DFT results

## Sr2Cr3As2O2 in I4/mmm, spins alternating (100) planes
DFT-PBEsol results
remark: doubtful: differences from other cells or methods may come from unequal k-meshes, smearings or other settings
largest local spin magnetic moment μ_spin: 2.551 Bohr magnetons
observed: Sr2Cr3As2O2 (I4/mmm): ordered moment 2.19 μB (for Cr, 4 K, neutron powder diffraction)

## VInSbF6 in #143, (0001) in-plane biaxial strain of +2%
PBEsol+U+SOC results
largest local spin magnetic moment μ_spin: 2.720 Bohr magnetons
max. abs. orbital moment on a single atom: 0.051 Bohr magnetons

## MgCr3VS8 in #160
DFT-PBEsol results
largest local spin magnetic moment μ_spin: 2.656 Bohr magnetons

## NaCrHfTe4 in Cm, spins alternating (010) planes
DFT-PBEsol results
largest local spin magnetic moment μ_spin: 2.990 Bohr magnetons
energy relative to the FM-initialized state: -0.77 meV per Cr atom